Within r²SCAN, the (013) surface of Ba3Al2Sn2 (Immm) (ending in half a plane of Ba over Sn) is found to have a surface formation energy of 0.80 J m-2. Within r²SCAN, iron orthotantalate (Pbcn) is found to have an AFM–PM transition temperature TN of 210 K. As measured, FeTaO4 (P42/mnm) has a Néel temperature of 180 K. CaIrO4 (P21) was studied in r²SCAN, where its volume per atom equals 12.2 Å^3/atom. Within r²SCAN, a neutral vacancy on the hafnium sublattice in Hf₂Pt₉Bi (P4/mmm) (cell size N_atoms = 24) is found to have a N(E) within ~0.4 eV of EF of 0.516 states/eV per atom. Cr3Si-type trimolybdenum silicide was studied in r²SCAN, where its Im ε_inter at ħω = 3 eV equals 24 and its Im ε_inter at ħω = 5 eV equals 12. Within rigid-ion Morse (force field), pyrite-type tin(IV) oxide (+0.5% uniaxial strain parallel to [111]) (remark: without LO-TO splitting) is found to have a maximum zone-center phonon frequency (no LO-TO splitting) of 773 cm-1. Experimentally, unstrained SnO2 (rutile, P42/mnm) has a highest zone-centre phonon of 779.2 cm⁻¹ (powder, Raman). Within r²SCAN, Hf₂Ni₂Bi (P4/mbm) is found to have a total DOS at the Fermi energy calculated with SOC of 0.34 per eV per atom. gold (P6₃/mmc) was studied in r2SCAN+rVV10, where its average surface energy γ_avg of the Wulff particle equals 1.28 J m-2, its percentage of total facet area from the dominant form in the equilibrium morphology equals 36 %, its particle flatness (Wulff model) equals 1, its equilibrium crystal shape (ECS) elongation equals 1.03, its sphericity of the Wulff shape equals 0.94 and its 5 nm particle formation energy equals 0.176 eV/atom. In experiments on Au (Fm-3m), the mean surface energy is 1.41 J/m² (near melting point). Within r²SCAN, the (101̄0) Ba₃Ga₂Al₃ surface (P6₃/mmc) (top layer 2 Ba, then 2 Al) is found to have a work function φ of 2.19 eV. Within r²SCAN, SrMg3GeN4 (I41/a) is found to have a dNN(Ge–N) of 1.87 Å, a dNN(Mg–N) of 2.00 Å and a dNN(Sr–N) of 2.73 Å. Mg2Zn (P-62m) was studied in r²SCAN, where its computed VBM–CBM gap equals 0.00 eV. Within the study of a defect (r2SCAN, against HSE06's band edges, with one trapped carrier's self-interaction removed), a calcium dopant on a scandium site in Sc₃RhO₆ (R3̄) is found to have an E_f(defect) at EF = (EV + EC)/2 for the most favorable chemical potentials of 0.42 eV and a ΔHf of the defect at EF = E_VBM + Eg/2 on its energetically preferred site, in its most favorable growth limit of 0.42 eV.